According to r2SCAN + spin-orbit coupling, CrW₃O₁₂ in P1 has a undoped conductivity over relaxation time (900 K) of 7.6e-05 ×10¹⁸ per Ω m s.
At the r2SCAN+rVV10 level, C17H13ClN4O in P-1 shows an electrons per atom (filled shells, N 2p) of 3.4, a band centre from the valence band top (filled shells, N 2p) of -4.67 eV, an electrons per atom (filled shells, Cl 3p) of 5.1 and a band centre from the valence band top (filled shells, Cl 3p) of -3.81 eV.
At the r2SCAN+U level, MnFe₃Sc₄O₁₂ in P31m shows a formation energy of -2.85 eV/atom.
According to r²SCAN, Hg(HF₂)₂ in Fddd has a volume of 10.9 Å³/atom.
At the HSE06 + spin-orbit coupling level, SnTeSe₄ in C2/m shows a undoped Seebeck coefficient with scattering by density of states (300 K) of -298 μV/K, a undoped Seebeck coefficient with scattering by density of states (600 K) of -208 μV/K and a undoped Seebeck coefficient with scattering by density of states (900 K) of -172 μV/K.
At the PBEsol level, CsLiHgSe₂ in I4̄m2 shows an elastic Debye temperature of 170.3 K.
At the r²SCAN level, Zr5TaGe4 in P4/m shows a bulk modulus of 142 GPa.
At the r2SCAN+U level, gadolinium cuprate in I4/mmm shows a volume of 12.8 Å³/atom. Experiment gives it a volume of 12.85 Å³/atom (diffraction).
According to WC, K₂TlInAu₄I₈ in P222 has a hole mass (harmonic mean over directions) of 2.904 m_e.
At the PBEsol+DMFT level, FePt₅ in P4/mmm shows a largest lasting moment of a d shell in the paramagnet of 2.597 μB and a largest instantaneous moment of a d shell of 2.819 μB.
According to PET-OMat-S (machine-learned potential), Cd5SeTe4 in R3m (-1% biaxial strain in the (0001) plane) (remark: without LO-TO splitting) has a highest zone-center phonon of 174 cm-1.
At the PBEsol level, Cd₂SeTe in P3m1 shows a bulk modulus of 46 GPa.